DFT-r2SCAN predicts that RhP2 in Pnnm has a calculated band gap Eg of 0.0 eV. As measured, RhP2 (P21/c) has an optical gap of 1.0 eV (300 K, direct, approximate).
DFT-HSE06 predicts that sodium oxide (Na2O2) in Immm has a calculated band gap Eg of 3.9 eV.
DD-r²SCANH with spin-orbit coupling gives demicheleite-(I) (BiSI) in Pnma a calculated band gap Eg of 1.8 eV. In experiments on it, the band gap is 1.59 eV.
HSEsol predicts that copper tin sulfide (Cu2SnS3) in Cc has a calculated band gap Eg of 0.8 eV.
DFT-r2SCAN gives LiMg intermetallic in Cmme (2:2 superlattice) a calculated band gap Eg of 0.0 eV.
r²SCAN+rVV10 gives Sr3BiBr3 in Pm-3m a calculated band gap Eg of 1.8 eV.
DFT-PBEsol gives Rb2Sr(TeO3)2 in R-3 a calculated band gap Eg of 3.6 eV.
GW (G0W0@r²SCAN) gives lutetium tantalum oxide (Lu3TaO7) in C2221 a calculated band gap Eg of 5.6 eV.
DFT-PBEsol gives ordered Sc0.5In0.5N in I-42d a calculated band gap Eg of 1.8 eV.
DFT-HSE06 gives NaInC2O6 in Pbca a calculated band gap Eg of 5.6 eV.
DFT-r2SCAN gives barium platinum arsenide (BaPt2As2) in P21/m (without spin polarization) a calculated band gap Eg of 0.0 eV.
DFT-r2SCAN predicts that OsZn5 in P63/mmc has a calculated band gap Eg of 0.0 eV.
r²SCAN+U predicts that potassium nickel cobalt fluoride (KNiCoF6) in Cccm has a calculated band gap Eg of 1.7 eV.
DFT-r2SCAN predicts that yttrium lead nitride (Y3PbN) in Pm-3m has a calculated band gap Eg of 0.0 eV.
GW (G0W0@PBE) gives NaLiNb2O6 in R3 a calculated band gap Eg of 5.9 eV.
DFT-PBE gives HfTi2VO8 in Cm (-1.5% biaxial strain in the (001) plane) (remark: doubtful: the gap is so narrow that the bands may be crossed or inverted) a calculated band gap Eg of 0.1 eV.
DFT-HSE06 gives FeOCl-type TiNBr a calculated band gap Eg of 1.6 eV.
DFT-r2SCAN predicts that tungsten niobium carbide (WNbC2) in Imm2 has a calculated band gap Eg of 0.0 eV.
DFT-r2SCAN predicts that beryllium chromium sulfide (BeCr2S4) in Imma has a calculated band gap Eg of 0.2 eV.
DFT-PBEsol gives B4NAs3 in Pmm2 a calculated band gap Eg of 0.0 eV.
r²SCAN+D4 gives 2H-GaP a calculated band gap Eg of 1.8 eV. Experiment gives GaP (P63mc) a band gap of 2.19 eV (nanostructure, film, 10 K, photoluminescence excitation).
DFT-r2SCAN gives SnP3 in R-3m a calculated band gap Eg of 0.0 eV.
GW (G0W0@r²SCAN) predicts that RbBaCO3F in Imm2 has a calculated band gap Eg of 7.4 eV.
DFT-HSE06 gives CdK2Ge2F12 in R3m a calculated band gap Eg of 6.7 eV.
GW (G0W0@PBE) gives HCdOCl in P63mc a calculated band gap Eg of 4.3 eV.
DFT-HSE06 predicts that magnesium beryllium scandium fluoride (MgBeScF7) in R3 has a calculated band gap Eg of 9.3 eV.
DFT-PBEsol predicts that L12 Pd3La (biaxial ε∥ = -3.6%, (001) plane) has a calculated band gap Eg of 0.0 eV. Measurements on unstrained Pd3La (Pm-3m) find a band gap of 0 eV (a metal, no gap).
DFT-r2SCAN gives NiYAsO in P4/nmm a calculated band gap Eg of 0.0 eV.
GLLB-SC predicts that rocksalt BaTe has a calculated band gap Eg of 3.3 eV.
DFT-PBE gives TiRu intermetallic in Pm-3m (in the TiCo lattice) a calculated band gap Eg of 0.0 eV. Experimentally, unstrained TiRu (B2, Pm-3m) has a band gap of 0 eV (a metal, no gap).
DFT-HSE06 gives WSeBr4 in P-1 a calculated band gap Eg of 1.9 eV.
r²SCAN+rVV10 predicts that CrOsBr8 in P2 has a calculated band gap Eg of 0.4 eV.